Measured properties

CuInSe2 (chalcopyrite, I-42d, 16 atoms per cell, 298 K) | measured | cell volume 389.1 Å³, or 24.32 Å³ per atom
NdCrO3 (Pnma, Z = 4, diffraction) | measured | cell volume 226.7 Å³, or 11.33 Å³ per atom
YbRu2Ge2 (tetragonal ThCr2Si2 type, I4/mmm, Z = 2, 300 K, X-ray powder diffraction) | measured | cell volume 173 Å³, or 17.30 Å³ per atom
Ba4MnGa2S6F4 (Cmce, 68 atoms per cell, 293 K, diffraction) | measured | cell volume 1485 Å³, or 21.83 Å³ per atom
FeOOH (akaganeite, β, I4/m, Z = 8) | measured | cell volume 332 Å³, or 10.38 Å³ per atom
Pr(OH)3 (Y(OH)3 type, P63/m, 14 atoms per cell) | measured | cell volume 137.1 Å³, or 9.79 Å³ per atom
LiPd (P-6m2, Z = 1, diffraction) | measured | cell volume 27.51 Å³, or 13.76 Å³ per atom
SrFe2As2 (I4/mmm, 10 atoms per cell) | measured | cell volume 190.1 Å³, or 19.01 Å³ per atom